Simulation summary

TiPdCuIn (F$\bar{4}$3m, #216)
functional: r2SCAN meta-GGA
a: 6.310 angstrom
ρ: 8.795 g/cm³
average distance from each atom to its closest neighbor: 2.732 angstrom

MoRu$_{3}$Al$_{2}$ (P4/mmm, #123)
functional: r2SCAN meta-GGA
a: 3.003 angstrom
lattice parameter c: 9.151 angstrom
ρ: 9.121 g/cm³
average distance from each atom to its closest neighbor: 2.600 angstrom

Ir$_{2}$Ni$_{3}$Cu$_{3}$Al$_{8}$ (P4mm, #99)
functional: r2SCAN meta-GGA
a: 4.137 angstrom
lattice parameter c: 11.86 angstrom

CaAl2Se4, (100) film, about 7 Å thick (on the ordered crystal's own axes)
functional: DFT (PBEsol)
a: 6.137 angstrom
length of lattice vector b: 7.444 angstrom
average distance from each atom to its closest neighbor: 2.484 angstrom
vertical distance between the top and bottom atoms: 6.429 angstrom

Cd$_{2}$Hg$_{2}$ZnS$_{5}$ (R3m, #160)
functional: HSE06 hybrid DFT
a: 4.103 angstrom
lattice parameter c: 50.52 angstrom
ρ: 5.761 g/cm³
average distance from each atom to its closest neighbor: 2.491 angstrom
shortest S–X distance (X in the first shell): 2.342 angstrom
first-shell S bond distance (max.): 2.549 angstrom

CrV$_{2}$WN$_{4}$ (P$\bar{6}$m2, #187), +3% [0001] uniaxial strain
functional: r2SCAN meta-GGA
a: 2.759 angstrom
lattice parameter c: 10.99 angstrom
ρ: 9.021 g/cm³
average distance from each atom to its closest neighbor: 2.093 angstrom
shortest V–X distance (X in the first shell): 2.066 angstrom
first-shell V bond distance (max.): 2.129 angstrom

LiLuS$_{2}$ (R$\bar{3}$m, #166)
functional: DFT (PBEsol)
a: 3.779 angstrom
lattice parameter c: 18.17 angstrom
ρ: 5.455 g/cm³
average distance from each atom to its closest neighbor: 2.655 angstrom
experiment: a = 3.813, c = 18.41 Å (α-NaFeO2 type, X-ray diffraction)

Ba$_{2}$In$_{2}$O$_{5}$ (barium indate) (Ima2, #46)
functional: r2SCAN meta-GGA
a: 16.71 angstrom
length of lattice vector b: 6.145 angstrom
lattice parameter c: 5.989 angstrom
ρ: 6.312 g/cm³
average distance from each atom to its closest neighbor: 2.218 angstrom
experiment: a = 16.754, b = 6.105, c = 5.973 Å (diffraction, on the paper's own axes)

Ag2PbGeS4 (Ama2), Br substituting for S (site 3 of 3), 4.17% Br
functional: r2SCAN meta-GGA
a: 10.31 angstrom
length of lattice vector b: 10.40 angstrom
lattice parameter c: 6.907 angstrom
average of the 3 shortest interatomic distances from the doping site: 2.798 angstrom
lattice volume change on a per-atom basis: 1.431 %

Pb$_{2}$CdSnTe$_{4}$ (Cccm, #66), +0.8% [100] uniaxial strain
functional: r2SCAN meta-GGA
a: 9.089 angstrom
length of lattice vector b: 12.76 angstrom
lattice parameter c: 8.984 angstrom
ρ: 7.371 g/cm³
average distance from each atom to its closest neighbor: 3.142 angstrom
shortest Sn–X distance (X in the first shell): 3.149 angstrom

Be$_{2}$Ge$_{2}$PAs$_{3}$ (C2, #5), Pb$_{\mathrm{Ge}}$, 1-in-8 replacement
functional: r2SCAN meta-GGA
a: 12.07 angstrom
length of lattice vector b: 5.391 angstrom
lattice parameter c: 5.385 angstrom
average of the 4 shortest interatomic distances from the doping site: 2.613 angstrom
lattice volume change on a per-atom basis: 2.253 %

Ir$_{5}$CoNi$_{2}$ (I4/mmm, #139)
functional: DFT (PBEsol)
a: 5.285 angstrom
lattice parameter c: 7.384 angstrom
ρ: 18.31 g/cm³
average distance from each atom to its closest neighbor: 2.627 angstrom